Calculated properties

Al [Fm-3m], +1% uniaxial strain along [001] by vdW-DF → density of electronic states g(E) within roughly 0.2 eV on either side of the Fermi level 0.425 states/eV per atom, mean carrier speed at the Fermi energy 14.50 10⁵ m/s, Drude ħω_p (rms average over x, y and z) 12.51 eV, ab-plane unscreened plasma frequency 12.48 eV, c-axis Drude plasma frequency 12.56 eV, directionally averaged resistivity–mean free path product 5.048 10⁻¹⁶ Ω m² [measured: unstrained Al (Fm-3m): plasma energy = 15.3 eV (Drude fit to optical data), plasma energy = 14.8 eV, plasma energy = 12.5 eV (Drude fit to optical data), product of resistivity and mean free path = 7.6 10⁻¹⁶ Ω m² (single crystal, by Fuchs' model, residual resistivity against thickness)]
LiZnHB₂O₅ [P1] by r2SCAN → density ρ 2.96 g/cm3, formation energy with respect to competing phases 24 meV per atom, E_coh 5.35 eV atom⁻¹
Li2CuAl [Fm-3m] by r2SCAN → density ρ 3.23 g/cm3, E_coh 2.67 eV atom⁻¹, DOS at E_F 0.288 per eV per atom
TiRhZn₂ [Fm-3m] by r2SCAN → density ρ 8.39 g/cm3, formation energy with respect to competing phases 119 meV per atom, E_coh 3.69 eV atom⁻¹, DOS at E_F 0.42 per eV per atom
Fe₂MoO₆ [P4₂/mmc] by PBE → ΔH_f -1.45 eV atom⁻¹
SnBr2 [P-3m1] by HSE06+D3 → ΔH_f -0.77 eV atom⁻¹ [measured: SnBr2 (Pnma): formation enthalpy = -63.6 kcal/mol (single crystal, 298 K)]
SrBiO₂I [Cmcm], temperature: 300 by self-consistent phonons (a learned potential corrected by r²SCAN, on DFT's structure as the potential relaxed it when warm) → static frequency of the softest supercell mode at room temperature from SCPH with an r2SCAN-corrected MLIP 16 cm⁻¹, SCPH static frequency of the lowest cell-doubling phonon at room temperature with an r2SCAN-corrected MLIP 26 cm⁻¹, lowest static optical phonon frequency at Γ (SCPH, r²SCAN-corrected potential, 300 K) 52 cm⁻¹, static frequency of the lowest zone-center optical phonon, if polar, at room temperature (SCPH, r2SCAN-corrected potential) 52 cm⁻¹, degree of anharmonicity at room temperature (SCPH, machine-learned potential corrected to r2SCAN) 0.24, SCPH phonon free energy at room temperature using a machine-learned potential corrected to r2SCAN -18.1 meV per atom
Cr2Te4O11 [P21/c] by a test of r²SCAN+U's magnetic order (no splitting calculated) → HSE06-calculated average altermagnetic (AM) splitting of opposite-spin bands 0.000 eV
NaGaSi₂O₆ [P-4] by r2SCAN → magnetization M 0.00 μB per atom
MgVO3 [R-3], bands: r2scan, kelvin: 600 by r²SCAN+DMFT on the frontier bands at 600 K, paramagnetic → paramagnetic gap from DMFT on the frontier bands 2.2 eV, paramagnetic-state persistent on-site moment (one Cartesian component) from dynamical mean-field theory on the frontier bands 1 μB
BaSrPt [R3m] by r2SCAN → density ρ 5.50 g/cm3, E_coh 3.87 eV atom⁻¹, DOS at E_F 0.38 per eV per atom
NbO [Pm-3m], pressure: 3 GPa by PBEsol (remark: doubtful) → density of electronic states g(E) within roughly 0.2 eV on either side of the Fermi level 0.365 states/eV per atom